{"compound": "BiNbO4", "space_group": "No. 2", "system": "conduction electrons", "method": "r²SCAN with spin–orbit coupling", "Seebeck coefficient at 300 K (doping 1e+18 per cm³) [μV/K]": -705, "Seebeck coefficient at 300 K (doping 1e+19 per cm³) [μV/K]": -507, "Seebeck coefficient at 300 K (doping 1e+20 per cm³) [μV/K]": -311, "Seebeck coefficient at 300 K (doping 1e+21 per cm³) [μV/K]": -125}
{"compound": "Lu3TaO7", "space_group": "No. 63", "method": "DFT (r2SCAN)", "volume [Å³/atom]": 13}
{"compound": "film of Ca2Ga2O5(010) [Ima2] on SiO2(10-10) [P3221]", "method": "r²SCAN+rVV10", "shortest distance across [Å]": 1.61}
{"compound": "LaNi2Cu", "space_group": "R3m", "method": "DFT (r2SCAN)", "colour CIELAB (L*)": 79, "colour CIELAB (a*)": -2, "colour CIELAB (b*)": -1, "colour CIELAB (C*)": 2}
{"compound": "Sr2Ga3Al4Sn", "space_group": "P-4m2", "method": "DFT (r2SCAN)", "mean Bader charge (Sr) [e]": 1.37, "mean Bader charge (Ga) [e]": -1.57, "mean Bader charge (Al) [e]": 0.84, "mean Bader charge (Sn) [e]": -1.40}
{"compound": "CaV2O6", "space_group": "No. 12", "system": "-1% axial strain in the [001] direction", "method": "DFT (PBEsol)", "lowest optical phonon at the zone centre (negative if imaginary) [cm⁻¹]": 64.64, "mean electronic relative permittivity": 3.783, "long-wavelength refractive index (mean over directions)": 1.945}
{"compound": "C6H4N2O2S3", "space_group": "No. 14", "method": "r²SCAN+rVV10", "volume [Å³/atom]": 12, "experiment": "volume = 12.87 Å³/atom (100 K, diffraction)"}
{"compound": "PdHg4", "space_group": "No. 229", "method": "DFT (r2SCAN)", "absorption of a small sphere in water (400 to 700 nm) [μm²/μm³]": 28, "absorption of a small sphere in water (700 to 1350 nm) [μm²/μm³]": 3.3}
{"compound": "NiSiO3", "space_group": "R-3", "system": "temperature: 300", "method": "r²SCAN+U", "remark": "without scattering by spins", "lattice thermal conductivity in its best direction at 300 K by the Boltzmann equation in r2SCAN+U [W/(m K)]": 24.27, "mean lattice thermal conductivity with one isotope of each element at 300 K by the Boltzmann equation in r2SCAN+U [W/(m K)]": 23.82, "lattice thermal conductivity along a at 300 K by the Boltzmann equation in r2SCAN+U [W/(m K)]": 24.27, "lattice thermal conductivity along b at 300 K by the Boltzmann equation in r2SCAN+U [W/(m K)]": 24.27, "lattice thermal conductivity along c at 300 K by the Boltzmann equation in r2SCAN+U [W/(m K)]": 21.37}
{"compound": "YSb(100) [Fm-3m]/RuAl2(111) [Fddd]", "method": "r²SCAN+rVV10 with HSE06 band edges", "remark": "this method failed a lab check: a barrier's change between two metals on one substrate", "electron barrier [eV]": 0.87, "hole barrier [eV]": -0.28}
{"compound": "Rb6AlSb3", "space_group": "No. 11", "method": "r²SCAN+rVV10", "mean phonon frequency (Rb) [cm-1]": 65, "mean phonon frequency (Al) [cm-1]": 246, "mean phonon frequency (Sb) [cm-1]": 80}
{"compound": "NbMoPt6", "space_group": "No. 25", "method": "DFT (r2SCAN)", "field gradient Vzz (Nb) [×10²¹ V/m²]": 3.77, "field gradient's asymmetry (Nb)": 0.20, "quadrupole coupling size (Nb) [MHz]": 29.2, "highest NQR line (Nb) [MHz]": 4.85, "field gradient Vzz (Mo) [×10²¹ V/m²]": -1.97}
{"compound": "CdBi2", "space_group": "No. 58", "method": "r²SCAN+rVV10", "mean Bader charge (Cd) [e]": 0.20, "mean Bader charge (Bi) [e]": -0.10}
{"compound": "CaSn2O3", "space_group": "No. 62", "method": "r²SCAN+rVV10", "highest mode slope [cm-1/GPa]": 6.2, "highest mode Gruneisen parameter": 0.27, "least Gruneisen parameter of modes from 50 cm-1": -0.08, "bulk modulus [GPa]": 29}
{"compound": "Tm5Co4Ge10", "space_group": "No. 127", "method": "DFT (r2SCAN)", "nearest neighbours (Co–Ge) [Å]": 2.30, "nearest neighbours (Tm–Ge) [Å]": 2.81}
{"compound": "bixbyite-type Fe2O3", "system": "300 K", "method": "r²SCAN+U", "cubic forces at classical thermal displacements percent of harmonic": 15, "four phonon percent of heat carrying phonons scattering": 3, "tunnelling percent of conductivity": 13}